Values from experiment

composition & method & unit cell volume [Å³] \\
\hline
HfO2 (Pbca, 24 atoms per cell, diffraction) & experiment & 265 \\
MoO3 (Pnma, Z = 4, diffraction) & experiment & 203 \\
GdCo2B2 (body-centred tetragonal, I4/mmm, 10 atoms per cell) & experiment & 122.1 \\
ZrMnF6 (Fm-3m, Z = 4, 300 K, powder X-ray diffraction) & experiment & 546.6 \\
UAsS (P4/nmm, Z = 2, X-ray diffraction) & experiment & 122.8 \\
Al2Si4O11 (P-1, Z = 1, diffraction) & experiment & 222 \\
H8C3SN4O2 (P21/c, 72 atoms per cell, 100 K, diffraction) & experiment & 728.8 \\
MgSbCu (MgAgAs type (half-Heusler), F-43m, Z = 4) & experiment & 234.7 \\
ErMn2 (P63/mmc, 12 atoms per cell, diffraction) & experiment & 208.2 \\
Cs2LiScCl6 (12L, R-3m, hexagonal axes, Z = 6, powder X-ray diffraction) & experiment & 1662 \\
NiS (B8 (NiAs type), P63/mmc, 4 atoms per cell) & experiment & 54.34 \\
SrOs4Sb12 (filled skutterudite, Im-3, 34 atoms per cell) & experiment & 810.1 \\
Sr6Co5O15 (2H-BaNiO3 related, R32, R32, hexagonal axes, 78 atoms per cell) & experiment & 968 \\
Cs2U2Se3O16 (P-421m, Z = 2, 150 K, diffraction) & experiment & 792.5 \\
GdTl3 (Pm-3m, Z = 1, diffraction) & experiment & 103.2 \\
Pu3Ga (Cu3Au type, Pm-3m, Z = 1) & experiment & 91.55 \\